Simulation summary

[r2SCAN+rVV10 shifted to the HSE06 gap] SnCaK2S4 (I-42m): index of refraction at 589 nm for light polarized perpendicular to the c-axis = 2.18, refractive index nc at 589 nm = 2.27
[Boltzmann equation in r2SCAN+rVV10] Hg3CdTe4 (P-43m): off-diagonal fraction κOD/κL at 300 K (BTE, r2SCAN) = 15.00 %, mean ratio of phonon line width to phonon frequency at 300 K (DFT-BTE, r2SCAN) = 6.40 %
[r2SCAN+rVV10] SnIn2CdAs4 (I-42m): cell volume per atom = 28.1 Å3/atom
[DFT (r2SCAN)] RuSi2(110) slab (Cmce), outermost layer Si, subsurface Si and Si: average surface stress (fxx + fyy)/2 (positive in tension) = 0.4 N/m
[HSE06+SOC] tungsten digermanide (WGe2) (I4/mmm), free holes: maximum power factor divided by relaxation time at 300 K = 1.3 ×10¹⁰ W/(m K² s), maximum power factor divided by relaxation time at 600 K = 2.9 ×10¹⁰ W/(m K² s), maximum power factor divided by relaxation time at 900 K = 2.8 ×10¹⁰ W/(m K² s)
[DFT (r2SCAN)] BiLi4RbCsSb (Pmm2): energy relative to the composition-weighted average of CsRbLi4Sb2 and CsRbLi4Bi2 in their Pmm2 forms = 0.232 meV per atom
[DFT (r2SCAN)] GaIrZr4 (P4/mcc): Ga quadrupolar coupling constant CQ (absolute value) = 27.3 MHz, highest nuclear quadrupole resonance frequency of gallium = 13.7 MHz
[PET-MAD (a learned potential that was trained on r2SCAN), at its own relaxed structure and not DFT's] ScCl3 (R-3): cell volume per atom = 27.1 Å3/atom [experiment: volume 26.11 Å³/atom (293 K, diffraction)]
[HSE06+SOC] gallium nitride/aluminum nitride heterojunction on a (0001) Al0.375Ga0.625N substrate (remark: this method failed a lab check: barrier for holes): valence-band edge of GaN above that of AlN = 0.637 eV [experiment: the interface of AlN with GaN: valence band offset 0.8 eV (GaN's edge is the higher, film, GaN/AlN growth order, on SiC or Al2O3, in situ XPS)]
[hybrid DFT (HSE06)] strontium metaborate (SrB2O4) (Pbcn): electronic dielectric constant = 2.57, RI = 1.60, birefringence δ = 0.135, electronic zero-frequency reflectivity R(0) = 0.054, αe = 7.05 Å³ per formula unit [experiment: refractive index 1.66 (powder, at 589 nm, greatest principal value, grain immersion)]
[r2SCAN+U] FeCuLa2O6 (P2_1/c): bulk modulus B0 = 165 GPa
[DFT (r2SCAN)] marcasite-type iron diphosphide, at 300 K: frequency ω at which the normalized cumulative κL reaches 50% = 198 cm-1, frequency ω at which the normalized cumulative κL reaches 90% = 333 cm-1
[hybrid DFT (HSE06)] ReK3TeO8 (R3m): theoretical electronic band gap = 4.82 eV
[DFT (r2SCAN)] InAc2LiS5 (Cmc2_1): E_hull = 7 meV per atom, atomisation energy per atom = 4.77 eV atom⁻¹, density ρ = 5.72 g/cm³, formation energy with SOC = -1.902 eV atom⁻¹
[DFT (r2SCAN)] Fe3W4 (P6/mmm): optical absorption per unit volume of a small spherical particle in water between 400 and 700 nm = 11 μm²/μm³, optical absorption per unit volume of a small spherical particle in water between 700 and 1350 nm = 3.1 μm²/μm³
[hybrid DFT (HSE06)] InCoLiF6 (P4_2nm): theoretical smallest direct gap = 4.44 eV
[r2SCAN with HSE06 band edges] takedaite (tricalcium diborate), Be at the B position, in the growth that favours it most (remark: further charges may be stable): defect formation energy with EF halfway between the VBM and CBM = -0.32 eV
[r2SCAN+U] Cu2FeF6 (P21/c): cell volume per atom = 11.6 Å3/atom
[DFT (r2SCAN)] Zn16Cu7Hf6 (Fm-3m): E_form = -0.24 eV atom⁻¹
[r2SCAN+U] V3Zn2O8 (P6_3mc): me* (∥ ab) = 3.0 m_0
[hybrid DFT (HSE06)] TmO2H2Br (P2_1/m) (remark: 4f levels left out): theoretical smallest direct gap = 5.28 eV
[hybrid DFT (HSE06)] SrVNO2 (Ima2), on the lattice of SrNbNO2: lowest optical-branch frequency at the BZ center (negative for an imaginary mode) = -237.2 cm-1
[r2SCAN+rVV10] NpSc2Tl2S6 (C2/m): valence-band separation Ev1 − Ev2 within the VBM spin channel = 0.01 eV
[HLE16] Ga5P3As2 (C2): orientationally averaged electronic relative permittivity εr,∞ = 9.141, static refractive index n(0) averaged over directions = 3.023